Simulation summary

Compound; Space group; Case; Theory; Result; measured
Sr2Mg6IrPd; Fm-3m; -; r2SCAN meta-GGA; "shortest Mg–Ir bond length 2.53 Å; shortest Mg–Pd bond length 2.55 Å; shortest Sr–Mg bond length 3.59 Å"; -
K2B4O5(OH)4·H2O; P-1; -; r2SCAN meta-GGA; bulk elastic modulus 34 GPa; -
hexagonal tungsten carbide; P-6m2; +0.75% (11-20) biaxial strain; r2SCAN meta-GGA; atomic volume 10.5 Å³/atom; unstrained WC (P-6m2): volume 10.38 Å³/atom (diffraction)
I4/m Zr5Te4(110) on Pnma GdGaO3(001); -; -; r²SCAN+rVV10; "closest atomic contact across the interface 1.97 Å; interface dipole barrier 0.36 eV"; -
GaAlAsSb; Pmm2; -0.5% (001) biaxial strain; LAK; "strain energy 0.347 meV/atom; average in-plane stress (tensile positive) -0.476 GPa"; -
YZr2; Cmcm; -; r2SCAN meta-GGA; "single-crystal elastic constant C44 32.3 GPa; single-crystal elastic constant C55 34.5 GPa; single-crystal elastic constant C66 40.1 GPa"; -
Hf4N4At3Br; Fmm2; -; PET-MAD-S 1.6+D3(BJ) (machine-learned potential); atomic volume 24.0 Å³/atom; -
CuZrF6·4H2O; P21/c; -; r²SCAN+rVV10; "single-crystal elastic constant C44 10.8 GPa; single-crystal elastic constant C55 27.1 GPa; single-crystal elastic constant C66 16.6 GPa; single-crystal elastic constant C15 -13.4 GPa; single-crystal elastic constant C25 -7.3 GPa; single-crystal elastic constant C35 -11.0 GPa"; -
MnRh2Sb; Fm-3m; same cell size and shape as MnCo2Sb; r2SCAN meta-GGA; lowest zone-center optical phonon frequency (negative if imaginary) 177.1 cm-1; -
VPd2Au; P4/mmm; -; r2SCAN meta-GGA; "logarithmic volume derivative of the magnetic moment 1.67; bulk modulus −V(∂P/∂V) 163 GPa"; -
Cs4Zr3Se14; C2/c; -; r²SCAN+rVV10 shifted to the HSE06 gap; "computed onset energy in excess of the band gap E_g 0.01 eV; photon energy hν at the 10 per micron onset of direct absorption 2.66 eV; absorption coefficient at 589 nm from direct transitions 0.00 per μm; theoretical maximum power conversion efficiency of a 0.5 μm thick solar cell from direct absorption 16.2 %"; -
Pb4Ti3TeO13; R3m; -; r²SCAN+SOC; r2SCAN band gap with spin-orbit coupling 1.70 eV; -
CsRbCaCl4; I4mm; -; PET-OMat-S (machine-learned potential); lowest zone-center optical phonon frequency (negative if imaginary) 10.43 cm-1; -
AgAuZnGeTe4; I-4; -; DFT (PBEsol); computed energy gap 0.00 eV; -
CdCrO3; P-1; -; HSE06 hybrid DFT; maximum absolute site-projected moment within Cr spheres 1.70 μ_B; -
MoAl; P4/nmm; -; r2SCAN meta-GGA; "modulus of rigidity 111 GPa; tensile modulus 276 GPa; transverse contraction ratio 0.24; density 6.70 g/cc; bulk modulus −V(∂P/∂V) 178 GPa; universal anisotropic index 0.29"; -